{"compound": "Ba3HfZrTiO9", "space_group": "P3m1", "system": "-1% biaxial strain in the (0001) plane", "method": "HSE06", "(0001) out-of-plane strain [%]": 0.670}
{"compound": "orthorhombic RhV", "space_group": "Pmma, orthorhombic", "method": "SevenNet-l3i5 (machine-learned potential)", "atomic volume [Å^3/atom]": 13.8, "experimental value": "RhV (P4/mmm): volume 13.58 Å³/atom (diffraction)"}